DFT results

When U(BH₄)₄ [Cmcm] is calculated with r2SCAN+rVV10, the mean atomic volume is 8.5 A^3/atom.

When a defect pair of Li at the Mg position and the Mg vacancy in rock-salt magnesium oxide is calculated with PBE0 (remark: the host may rearrange around Li_Mg–v_Mg(+1)), the Eb (positive if bound) for Li_Mg× + V_Mg• -> (Li_Mg-V_Mg)• is 1.19 eV.

We ran r2SCAN+U+rVV10 on RbCoMoCl6 [C2] and found that its closest Co–Cl contact distance is 2.45 Å, its closest Mo–Cl contact distance is 2.47 Å and its closest Rb–Cl contact distance is 3.23 Å.

Measurements on FeF3 (R-3c) find a volume of 12.98 Å³/atom (diffraction). We ran r2SCAN+U on iron(III) fluoride [P222₁] and found that its mean atomic volume is 11.0 A^3/atom.

We ran r2SCAN on Ca₅Bi [Cmmm] and found that its modulus of rigidity is 15.8 GPa, its E-modulus is 38.6 GPa, its Poisson coefficient is 0.22, its density is 3.14 g/cm^3, its bulk modulus (K) is 22.8 GPa and its A^U is 1.1.

We ran r2SCAN on CaPdIO6 [P-31c] and found that its mean net atomic charge of Ca from Bader analysis is 1.69 e, its mean net atomic charge of Pd from Bader analysis is 1.32 e, its mean net atomic charge of I from Bader analysis is 3.59 e and its mean net atomic charge of O from Bader analysis is -1.10 e.

We ran r2SCAN on the (110) surface of C15 HfCo2 [Fd-3m] (ending in half a plane of Co over HfCo) and found that its average surface formation energy is 2.63 J/m2 and its mean tensile surface stress τ (in-plane average) is 1.2 N/m.

We ran r2SCAN on Li₁₈Ta₁₇TcO₃₆ [Cm] (spin-restricted) and found that its mean atomic volume is 9.5 A^3/atom.

When the (10-10) surface of BaSn3 [P63/mmc] (ending in Ba over Sn) is calculated with r2SCAN, the scalar surface stress ½ Tr f (positive if tensile) is 0.2 N/m.

We ran r2SCAN with spin–orbit coupling on ZrNi9In2 [R-3m] and found that its MAE per unit volume is 0.13 MJ/m³, its magnetic anisotropy ΔE is 0.014 meV per magnetic atom and its spin magnetization μ₀M is 0.18 T.

We ran r2SCAN on YZnGe₂ [I4/mmm] and found that its computed energy band gap is 0.00 eV.

When non-crystalline Cu₅₈Mo₄₂ is calculated with r2SCAN (remark: a learned potential made the glass; the alloy has partly unmixed; some cells are partly ordered; not converged), the 300 K thermopower is -0.6 μV/K.

When La₃Ag₃Al [C2/m] is calculated with r2SCAN, the mean net atomic charge of La from Bader analysis is 1.28 e, the mean net atomic charge of Ag from Bader analysis is -1.35 e and the mean net atomic charge of Al from Bader analysis is 0.23 e.

We ran HSE06+D3 on nickel tantalate [P4₂/mnm] (remark: D3 may have made this false) and found that its computed energy band gap is 4.49 eV.

In the lab, unstrained Bi2Se3 (R-3m) shows a band gap of 0.3 eV (298 K). We ran revM06 on bismuth selenide [P31c] ((101̄0) biaxial strain, ε = +2%) and found that its computed Eg (direct) is 2.703 eV.

When C₂₄H₁₈Cl₄N₂O₈ [P1̄] is calculated with r2SCAN+rVV10, the elastic constant C11 is 22.8 GPa, the elastic constant C12 is 18.8 GPa, the elastic constant C13 is 18.1 GPa, the elastic constant C22 is 34.1 GPa, the elastic constant C23 is 10.4 GPa and the elastic constant C33 is 27.5 GPa.